DFT results

DFT (r2SCAN) predicts that ordered Ba0.5Ca0.5RhN in P-4m2 has a real part of the dielectric function at 633 nm of -1.7 and a dielectric loss factor ε″ at 633 nm wavelength of 4.7.
r2SCAN + spin-orbit coupling predicts that electrons in SrCaMgP2 in Cmc21 has a 300 K Seebeck coefficient when doped to 1e+18 carriers per cubic centimeter of -401 uV/K, a 300 K Seebeck coefficient when doped to 1e+19 carriers per cubic centimeter of -211 uV/K, a 300 K Seebeck coefficient when doped to 1e+20 carriers per cubic centimeter of -68 uV/K and a 300 K Seebeck coefficient when doped to 1e+21 carriers per cubic centimeter of -29 uV/K.
In the lab, unstrained As2Se3 (amorphous) shows an optical gap of 1.76 eV (300 K, liquid quenched). r2SCAN+rVV10 predicts that As2Se3 (arsenic selenide) in C2/m (uniaxial strain ∥ [010]: -1.5%) has a calculated band gap of 0.78 eV.
r2SCAN+rVV10 predicts that C6H9ClCuN2O4 in P-1 has an absolute value of the nuclear quadrupole coupling constant of chlorine of 23.9 MHz and a highest-frequency Cl NQR line of 12.7 MHz.
MEAM (force field) predicts that Ni3Ti-type TiPt3 (ε_biax = +1% in the (0001) plane) has an elastic strain energy of 3.523 meV/atom and an avg. in-plane stress (+ = tension) of 3.614 GPa.
r2SCAN+U predicts that Cu2PtO5 in C2/c has an average volume per atom of 10.5 A^3/atom.
DD-r2SCANH predicts that KTl2InBr4 in P2/m has a calculated band gap of 3.28 eV.
DFT (r2SCAN) predicts that Y6C2OS3 in C2/m has a real part of the dielectric function at 633 nm of 4.7 and a dielectric loss factor ε″ at 633 nm wavelength of 2.2.
RPA+ on r2SCAN's orbitals gives diffusion of oxygen-site nitrogen via oxygen vacancies in garnet YAG (singly negative) (remark: At the highest saddle the closed shell isn't the lowest electronic state; this method missed its lab check) a migration energy along the [1 -1 -1] direction of 3.48 eV.
DFT (r2SCAN) predicts that barium chloroarsenate apatite (absolute temperature 300 K) has a median phonon mean free path for heat conduction of 22 nm, a median speed of heat-carrying phonons of 2.2 km/s and a median heat-carrier lifetime of 9.8 ps.
r2SCAN+rVV10 predicts that KAlSb4 in Pnma has a G-modulus of 18.1 GPa, an elastic modulus of 44.0 GPa, a Poisson's ratio (μ) of 0.22, a ρ of 4.66 g/cm3, a bulk modulus of 24.9 GPa and a universal anisotropy factor AU of 0.37.
r2SCAN+rVV10 gives Ti(10-11) (P6_3/mmc) deposited on ThSiO4(110) (I4_1/amd) (remark: this method failed a lab check: work of separation) a W_sep of 1.90 J/m2.
DFT (r2SCAN) gives CeTcSi in Pnma a real part of the dielectric function at 633 nm of 2.4 and a dielectric loss factor ε″ at 633 nm wavelength of 24.
DFT (r2SCAN) predicts that Cu2HfTe2Se in C2/m has a mean Bader effective charge QB of Cu of 0.21 e, a mean Bader effective charge QB of Hf of 1.82 e, a mean Bader effective charge QB of Te of -0.74 e and a mean Bader effective charge QB of Se of -0.76 e.
DFT (r2SCAN) predicts that SrCuSn4 in P2_1/m has a compression modulus of 49 GPa.
DFT (r2SCAN) predicts that Ta3BC2 in I4/mmm has a shortest Ta–C bond length of 2.23 Å and a shortest Ta–B bond length of 2.25 Å.
r2SCAN+rVV10 predicts that Cs2MnTe2 in Ibam (absolute temperature 300 K) has a lattice thermal conductivity along the a axis of 0.54 W/(m K), a LTC along the b-axis of 0.45 W/(m K) and a κL along c of 1.1 W/(m K).
r2SCAN+rVV10 gives Ba2SnS4 in Pna2_1 a ΔHf of -1.69 eV per atom.
As measured, Ga2AlN3 (alloy, P63mc) has a band gap of 4.09 eV (film, photoluminescence peak). hybrid DFT (HSE06) predicts that Ga2AlN3 in P3m1 has a calculated band gap of 3.28 eV.
Experiment gives Gd(NO3)(OH)2 (P21) a volume of 10.11 Å³/atom (296 K, diffraction). r2SCAN+rVV10 gives Gd(NO3)(OH)2 in P2_1 an average volume per atom of 9.8 A^3/atom.
r2SCAN+U and HSE06 predicts that CrTiWO6 in P4_2nm has an elastic stiffness C11 of 318 GPa, an elastic stiffness C12 of 213 GPa, an elastic stiffness C13 of 175 GPa, an elastic stiffness C33 of 433 GPa, an elastic stiffness C44 of 128 GPa and an elastic stiffness C66 of 230 GPa.
HISS predicts that MoNiAl2 in P4/mmm has an average volume per atom of 13.3 A^3/atom.
DFT (r2SCAN) predicts that Ti4NiIr3 in I4/mmm has an elastic stiffness C11 of 291 GPa, an elastic stiffness C12 of 155 GPa, an elastic stiffness C13 of 201 GPa, an elastic stiffness C33 of 239 GPa, an elastic stiffness C44 of 87.2 GPa and an elastic stiffness C66 of 64.6 GPa.
DFT (r2SCAN) predicts that SrAu6Ge3 in R3 has a σ_abs/V for a small spherical nanoparticle in water at λ = 400–700 nm of 16 μm²/μm³ and a σ_abs/V for a small spherical nanoparticle in water at λ = 700–1350 nm of 5.2 μm²/μm³.
r2SCAN+U gives CaFeO2 in I4_1/amd a ΔHf of -2.36 eV per atom.
DFT (r2SCAN) predicts that VWMo in I4mm has a λ of 0.18, a relative contribution of the three lowest phonon branches to λ of 37 %, a critical temperature for superconductivity of 0.00 K, a superconducting critical temperature Tc (anisotropic calculation) of 0.00 K, a Sommerfeld constant γ including the electron-phonon factor (1 + λ) of 3.2 mJ/(K² mol of formula units) and a N_↑(EF) + N_↓(EF) of 0.38 per eV per atom.
DFT (r2SCAN) predicts that TiIrAu in Cmcm has a R at λ = 450 nm of 56 %, a R at λ = 550 nm of 57 %, a R at λ = 633 nm of 57 % and a R at λ = 650 nm of 57 %.
DFT (r2SCAN) predicts that V2MnCo9 in P4/mmm has an interband ε2 at 3 eV of 24 and an interband ε2 at 5 eV of 6.1.
DFT (r2SCAN) gives ScPbIO6 in P312 an effective mass of electrons of 0.75 m_e.
DFT (r2SCAN) gives Cs4UO2(CO3)3 in C2/c a G-modulus of 10.5 GPa, an elastic modulus of 27.7 GPa, a Poisson's ratio (μ) of 0.31, a ρ of 4.51 g/cm3, a bulk modulus of 23.0 GPa and a universal anisotropy factor AU of 0.60.
DFT (r2SCAN) predicts that MgHfNb2N4 in P2/m has a real part of the dielectric function at 633 nm of -2.7 and a dielectric loss factor ε″ at 633 nm wavelength of 7.7.
HSE06 + spin-orbit coupling gives ordered Ga0.5Al0.5O in R-3m an undoped thermopower at 300 K with ∇T along a of 202 uV/K, an undoped thermopower at 600 K with ∇T along a of 108 uV/K, an undoped thermopower at 900 K with ∇T along a of 65 uV/K, a Seebeck tensor component Scc at 300 K without doping of -132 uV/K, a Seebeck tensor component Scc at 600 K without doping of -225 uV/K and a Seebeck tensor component Scc at 900 K without doping of -251 uV/K.